According to r2SCAN meta-GGA, Sr₂Ag₃Au₂ [C2/m] has a shear elastic modulus of 21.3 GPa, an elastic modulus of 57.1 GPa, a Poisson ratio (ν) of 0.34, a calculated density of 8.90 g cm⁻³, a B of 58.8 GPa and a Ranganathan–Ostoja-Starzewski anisotropy index of 0.61. At the r2SCAN meta-GGA level, LaPtAl₃ [Pnma] shows an average net Bader charge per La atom of 1.25 e, an average net Bader charge per Pt atom of -4.24 e and an average net Bader charge per Al atom of 1.00 e. According to HSE06 hybrid DFT, Tm2Cu2O5 [Pna21] (remark: 4f levels left out) has a calculated min. direct gap of 3.65 eV. At the DFT (PBEsol) level, Ta₅Rh [C2/m] shows a ΔHf of -0.2 eV atom⁻¹. According to r2SCAN meta-GGA, TiPdAu₆ [C2/m] has a stiffness coefficient c11 of 212 GPa, a stiffness coefficient c12 of 151 GPa, a stiffness coefficient c13 of 123 GPa, a stiffness coefficient c22 of 190 GPa, a stiffness coefficient c23 of 136 GPa and a stiffness coefficient c33 of 217 GPa. At the r2SCAN meta-GGA level, Ti₅Ga₃ [P6₃/mcm] shows an average volume per atom of 16 Å³/atom. Measurements on it find a volume of 16.55 Å³/atom (diffraction). At the r2SCAN meta-GGA level, LiY₅S₆ [C2/m] shows a distance between the nearest lithium and sulfur atoms of 2.68 Å and a distance between the nearest yttrium and sulfur atoms of 2.74 Å. At the HSE06 hybrid DFT level, Mg2TeSe [Cm] shows an ε∞ of 4.64, a refractive index (RI) of 2.15, a birefringence δ of 0.003, a reflectance R (hν < Eg) of 0.134 and an electronic polarizability volume of 15.4 Å³ per formula unit. At the r2SCAN meta-GGA level, ZnAuF6 [P21/c] shows a vibrational contribution to the free energy at 50 K of 48 meV per atom, a vibrational contribution to the free energy at 100 K of 45 meV per atom, a vibrational contribution to the free energy at 200 K of 31 meV per atom, a vibrational contribution to the free energy at 298 K of 8 meV per atom, a vibrational contribution to the free energy at 600 K of -103 meV per atom and a vibrational contribution to the free energy at 1000 K of -307 meV per atom. At the r2SCAN+SOC level, Ba₃SrO₄ [Pm3̄m] (+4.5% shear strain between [110] and [001]) shows an E(ε) − E(0) of 4.896 meV per atom and a σ_shear of 1.715 GPa. At the optB86b-vdW level, Au4CuIn [C2/m] shows a density of states within about 0.2 eV of the Fermi energy of 0.303 states/eV per atom. At the r2SCAN with HSE06 band edges level, Ni on Mg's site in BaMg(CO3)2 [R-3] shows a charge-state transition level (+/2+) referenced to the VBM of 0.48 eV, a charge-state transition level (+/2+) under the CBM of 5.78 eV, a charge-state transition level (0/+) referenced to the VBM of 0.91 eV, a charge-state transition level (0/+) under the CBM of 5.34 eV and a charge-state transition level (-/0) referenced to the VBM of 4.90 eV. At the r2SCAN meta-GGA level, the (321) surface of Cu6Zn7Al4Se16 [I-43m] shows a surface energy σ of 0.6 J m-2. At the r2SCAN+rVV10 with HSE06 band edges level, tetragonal MnF₂(100) covered by cubic CdTe(110) shows a valence band step from the substrate to the film of 1.77 eV and a conduction band step from the substrate to the film of -1.75 eV. At the r2SCAN+rVV10 level, AgTe₅ [Cmcm] shows a ΔHf of 0.0 eV atom⁻¹. At the r2SCAN with HSE06 band edges level, a magnesium-for-lanthanum substitution (Mg_La) in La₃ONS₂ [C2/m] (site 4i at 0.2 0 0.67) shows a number of unpaired electrons (q = 0) of 1 and a number of unpaired electrons (q = -1) of 0.00. According to r2SCAN with hybrid band edges, GaN with an a-SnO₂ overlayer (remark: a learned potential made the glass) has a valence-edge offset (barrier for holes from the semiconductor into the insulator) of 0.924 eV. According to r2SCAN meta-GGA, scandium digermanide [Cmcm] has a ΔHf of -0.6 eV atom⁻¹. At the r2SCAN+rVV10 shifted to the HSE06 gap level, Na₂TlPuCl₆ [R3] shows a n(0) of 1.68, an ε∞ of 2.83, a refractive index at 589 nm of 1.70, a static electronic birefringence of 0.014, a birefringence Δn at 589 nm of 0.015 and a reciprocal dispersive power of 46. According to r2SCAN meta-GGA, aravaipaite (Pb₃AlF₉·H₂O) [P1̄] has a shear elastic modulus of 22.5 GPa, an elastic modulus of 59.6 GPa, a Poisson ratio (ν) of 0.32, a calculated density of 6.73 g cm⁻³, a B of 54.6 GPa and a Ranganathan–Ostoja-Starzewski anisotropy index of 0.88. At the r2SCAN meta-GGA level, ZrPd₆Al₅ [Cmmm] shows an interband contribution to ε2 at 0.5 eV of 65, an interband contribution to ε2 at 0.75 eV of 41, an interband contribution to ε2 at 1 eV of 31, an interband contribution to ε2 at 1.25 eV of 23, an interband contribution to ε2 at 1.5 eV of 22 and an interband contribution to ε2 at 2 eV of 18. According to r2SCAN+SOC, Cd substituting for Ag (site 1 of 2) in Ba2Ag [P31m] (1 in 9) (remark: doubtful: it includes the strain energy of another functional's geometry) has a substitution energy of -0.3 eV. According to r2SCAN meta-GGA, Ca₅Ga₂N₄ [Cmce] has an average Bader volume of Ca of 14.1 Å^3, an average Bader volume of Ga of 20.3 Å^3 and an average Bader volume of N of 18.6 Å^3. According to r2SCAN+rVV10, Ba₄Ga₄SnSe₁₂ [P4̄2₁c] (at 600 K) has a κ_lat (a axis) of 0.47 W/m-K, a lattice thermal conductivity along the b axis of 0.47 W/m-K and a lattice thermal conductivity along [001] of 0.72 W/m-K. At the r2SCAN meta-GGA level, Ta5Cr4Ru [P4/mmm] shows an absorption cross section per particle volume (C_abs/V) for a small sphere immersed in water, 400 to 700 nm of 9.1 μm²/μm³ and an absorption cross section per particle volume (C_abs/V) for a small sphere immersed in water, 700 to 1350 nm of 4.7 μm²/μm³. According to r2SCAN and r2SCAN+rVV10, Sb₂TeS₂ [R3m] (remark: signs depend on the cell's orientation) has an ionic part of the EO coefficient r51 of -15.3 pm/V, an ionic part of the EO coefficient r22 of -4.68 pm/V, an ionic part of the EO coefficient r33 of -6.94 pm/V and an ionic part of the EO coefficient r13 of 0.62 pm/V. At the AK13 level, Zr3TiO8 [P-43m] shows a calculated smallest valence-to-conduction band gap at the same k-point of 3.812 eV. At the r2SCAN meta-GGA level, Ba₂RhPdSn₄ [Amm2] shows a bulk modulus K of 56 GPa. According to DFT (PBEsol), Rb₂BaCd₂O₄ [C2/m] has a lowest optical-branch frequency at the BZ center (negative for an imaginary mode) of 56.91 cm⁻¹, a relative permittivity εr (electronic contribution, averaged over directions) of 3.887 and a long-wavelength refractive index n∞ averaged over polarisation directions of 1.972. According to r2SCAN meta-GGA, Ir₄AgCu [Amm2] has a density of states within about 0.2 eV of the Fermi energy of 1.160 states/eV per atom. At the HSE06 hybrid DFT level, Sn₃GeS₆ [P2₁/m] shows a calculated energy band gap of 1.0 eV. According to r2SCAN meta-GGA, Rb₂CuAsO₄ [P2₁/m] has a calculated energy band gap of 2.4 eV.